Compound, Space group, Case, Method, Average volume per atom [Å^3/atom], experiment
tetragonal AuAgPt6, "P4/mmm, tetragonal", -3% biaxial strain parallel to (001), r²SCAN-L, 15.8, -
trigonal Bi2Mg2Sr, "P-3m1, trigonal", -, r²SCAN, 32.1, -
rhombohedral AgSc5SeS7, "R3m, rhombohedral", -, r²SCAN, 22.5, -
tetragonal InRuSc2, "P4/mmm, tetragonal", pressure: 3 GPa, MS2, 18.7, "InRuSc2 (P4/mmm) at ambient pressure: volume = 19.23 Å³/atom (293 K, diffraction)"
FeRh4Ir4, I4/mmm, -, r²SCAN, 13.8, -
tetragonal Ta5Ge3, "I4/mcm, tetragonal", -, B3LYP, 17.0, -
tetragonal Ca2Sr9Ba, "P4/mmm, tetragonal", -, r²SCAN, 55.6, -
tetragonal V2BaP2, "I4/mmm, tetragonal", -, HSE06, 19.3, -
BaSiF6, R-3m, -, r²SCAN, 13.1, volume = 13.08 Å³/atom (diffraction)
tetragonal Ga4Pt3IrSr2, "P-4m2, tetragonal", -, r²SCAN, 19.4, -
triclinic Bi3Ir4SbP4, "P1, triclinic", -, r²SCAN, 19.6, -
Zn2SnGePAs3, P1, -, PBEsol, 23.0, -